Computed values

- Co2In2Si3 in P3, trigonal: DFT (r2SCAN) atomic volume 16.4 Å³/atom
- ZrCo2P2 in P-3m1, trigonal, +1% uniaxial strain along [11-20]: DFT (r2SCAN) atomic volume 14.0 Å³/atom
- PbCrF6 in R-3: DFT (r2SCAN) atomic volume 14.8 Å³/atom
- NaSbTeS in R3m, rhombohedral: r2SCAN+rVV10 atomic volume 26.6 Å³/atom
- RhCoCdAl in F-43m, cubic: DFT-LDA atomic volume 13.5 Å³/atom
- Ba3CaRu2O9 in P-3m1: DFT (r2SCAN) atomic volume 13.8 Å³/atom [measured: Ba3CaRu2O9 (P63/mmc): volume 14.64 Å³/atom (diffraction)]
- La6Ir4Pd in I-42m: DFT (r2SCAN) atomic volume 25.7 Å³/atom
- Zn3Sb2As4 in P2_1/c, monoclinic: r2SCAN+rVV10 atomic volume 25.4 Å³/atom
- SrGaP in P3m1, trigonal: AM05 atomic volume 23.9 Å³/atom
- YAuSnS3 in Cmcm, orthorhombic, +0.75% biaxial strain in the (001) plane: PET-MAD-S 1.6+D3(BJ) (machine-learned potential) atomic volume 24.1 Å³/atom
- YCo3O6 in C2/m, monoclinic: r2SCAN+U atomic volume 10.8 Å³/atom
- C6H8CdClO3P in C2/c, monoclinic: r2SCAN+rVV10 atomic volume 10.7 Å³/atom [measured: volume 11.03 Å³/atom (diffraction)]
- ZrRh2Pt in P4/mmm, tetragonal: DFT (r2SCAN) atomic volume 15.5 Å³/atom
- Ni34Zr3O40 in I4/mmm: r2SCAN+U atomic volume 9.7 Å³/atom
- GaB2N2Sb in Fmm2, orthorhombic: rev-vdW-DF2 (remark: doubtful: it relaxed to a cell whose proportions differ from the given one's by over 8%) atomic volume 14.7 Å³/atom
- Hg4CdSe4Te in Imm2, orthorhombic: Stillinger-Weber (force field) atomic volume 29.2 Å³/atom
- LiTaIrGa in F-43m: DFT (r2SCAN) atomic volume 14.3 Å³/atom
- Nb4Pd in C2/m, monoclinic: DFT (r2SCAN) atomic volume 17.3 Å³/atom
- B5N4P in I-4m2: MACE-MPA-0 (machine-learned potential) (remark: doubtful: it relaxed to a cell whose proportions differ from the given one's by over 8%) atomic volume 6.9 Å³/atom
- Rb2NaAsF6 in Fm-3m, cubic: DFT (r2SCAN) atomic volume 16.1 Å³/atom
- ZrNiPdZn in F-43m, cubic: DFT (r2SCAN) atomic volume 15.2 Å³/atom
- Ta2PtTe6 in C2/m, monoclinic: r2SCAN+rVV10 atomic volume 27.5 Å³/atom
- cubic La2O3: r2SCAN+D4 atomic volume 18.3 Å³/atom [measured: volume 18.62 Å³/atom (diffraction)]
- VWO4 in I4_1md, tetragonal: r2SCAN+U atomic volume 10.9 Å³/atom
- SrSc2In3 in P4/mmm, tetragonal: DFT (r2SCAN) atomic volume 25.5 Å³/atom
- Mg0.5Y0.5B2 in P6/mmm, hexagonal, statistically disordered mixed crystal: DFT (r2SCAN) atomic volume 11.0 Å³/atom
- WFe2 in P6_3/mmc, hexagonal: DFT (r2SCAN) atomic volume 12.9 Å³/atom
- Sr2WO4S in P-1: DFT (r2SCAN) atomic volume 18.2 Å³/atom
- ReF6 in R-3, rhombohedral, at 2 GPa: HSE06+D3(BJ) atomic volume 13.2 Å³/atom
- Pt6Cu8SnPb in P-1, -1% biaxial strain in the (001) plane: PET-OMat-S (machine-learned potential) atomic volume 14.6 Å³/atom
- WMo2 in P-1, triclinic: r2SCAN+SOC atomic volume 15.7 Å³/atom
- La3Mg2TaO9 in P2_1/c, monoclinic: hybrid DFT (HSE06) atomic volume 12.7 Å³/atom